Simulation summary

[PBEsol+DMFT] VMn2Si (space group P4/mmm): largest lasting moment of a d shell in the paramagnet = 0.400 μB, largest instantaneous moment of a d shell = 1.890 μB, mass enhancement of the quasiparticles = 1.496
[r2SCAN+rVV10] Y₅SnS₄ (space group I4/m): bulk modulus = 87 GPa
[r2SCAN] Lu₂MgS₄ (space group Fd3̄m), temperature: 600 K: median free path (heat carriers) = 63 nm, median speed (heat carriers) = 2.2 km/s, median lifetime (heat carriers) = 27 ps
[HLE17] Ca₅N₂SeS (space group Cm) (remark: doubtful): hole mass (harmonic mean over directions) = 1.088 m_e
[r2SCAN] Bi2(SeO3)2(SeO4) (space group C2/c): elongation of the equilibrium shape = 1.67, flatness of the equilibrium shape = 1.12, share of the equilibrium shape on its main form of face = 33 %, mean surface energy of the equilibrium shape = 0.324 J/m², formation energy of a 5 nm particle = -0.969 eV per atom, sphericity of the equilibrium shape = 0.88
[r2SCAN+rVV10] C₁₇H₁₈N₂O₂ (space group P1̄): theoretical least direct gap = 2.65 eV
[r2SCAN] Nb₆InSn (space group Pm3̄): magnetic moment = 0.14 μB per atom
[r2SCAN] Pt5AgZn6 (space group Cmmm): width of hyperbolic range = 0.00 eV, mean interband ε2 from 800 to 2500 nm = 20
[r2SCAN] CuPaSe₃ (space group Cmcm): volume = 23.2 Å³ per atom
[HSE06] Na₂CeScSe₄ (space group P2/m): theoretical least direct gap = 2.45 eV
[PBEsol] Ba₃CaZn₄Ge₄ (space group C2/m): volume = 25.3 Å³ per atom
[r2SCAN+SOC] KNbF₆ (space group P4₂/mcm), p-type transport (remark: The holes are so heavy that they may hop rather than move in bands, which the calculation assumes): Seebeck coefficient at 900 K (doping 1e+18 per cm³) = 933 μV/K, Seebeck coefficient at 900 K (doping 1e+19 per cm³) = 735 μV/K, Seebeck coefficient at 900 K (doping 1e+20 per cm³) = 536 μV/K, Seebeck coefficient at 900 K (doping 1e+21 per cm³) = 340 μV/K
[HSE06] Cs2AgSiBr5Cl (space group I4mm): theoretical band gap = 0.00 eV
[r2SCAN] Ruddlesden–Popper K₃Cd₂F₇: hole mass (in the ab plane) = 1.4 m_e
[r2SCAN+U] Mg₃Ti₄(PO₄)₆ (space group P1̄): theoretical band gap = 1.74 eV
[WC] PdNiSn₄ (space group P4/mmm): density of states within about 0.2 eV of the Fermi level = 0.433 states/eV per atom
[r2SCAN+rVV10] NaAg₃ZrTe₄ (space group P4̄3m): energy above hull = 45 meV/atom, cohesive energy = 3.52 eV/atom, density = 5.48 g/cm³, formation energy with spin-orbit coupling = -0.553 eV/atom
[r2SCAN+SOC] ZrAgZn2 (space group Fm-3m), (110) surface, 11.3 Å film: density of states within about 0.2 eV of the Fermi level = 0.523 states/eV per atom
[r2SCAN+rVV10] Nd₂Sb (space group I4/mmm) (remark: 4f moments left out): log moment slope with log volume = 2.42, hydrostatic bulk modulus = 62.2 GPa
[r2SCAN] NiCu3 (space group Cmmm): resistivity rise at 300 K = 0.38 % per K, resistivity at 77 K = 0.35 μΩ cm, resistivity of 8nm wire along best of three axes at 300 K = 13 μΩ cm, current weighted mean free path at 300 K = 31 nm, Drude lifetime at 300 K = 48 fs, electronic thermal conductivity by Wiedemann Franz at 300 K = 260 W/(m K)
[r2SCAN] ordered In₀.₁₂₅Ga₀.₈₇₅N (space group Cm): elastic constant (C11) = 370 GPa, elastic constant (C12) = 97.3 GPa, elastic constant (C13) = 98.0 GPa, elastic constant (C22) = 333 GPa, elastic constant (C23) = 129 GPa, elastic constant (C33) = 336 GPa
[MS2] C15 ZrMo2 (space group Fd-3m): formation energy = -0.11 eV per atom; vs experiment: formation enthalpy -17.4 kJ/mol (powder, high-temperature direct synthesis calorimetry)
[HSE06] ZrV₄Mo (space group F4̄3m) (remark: without LO-TO splitting): highest zone-center phonon = 316 cm⁻¹
[r2SCAN] Sr₂CuZnO₂Se₂ (space group P3m1): magnetic moment = 0.08 μB per atom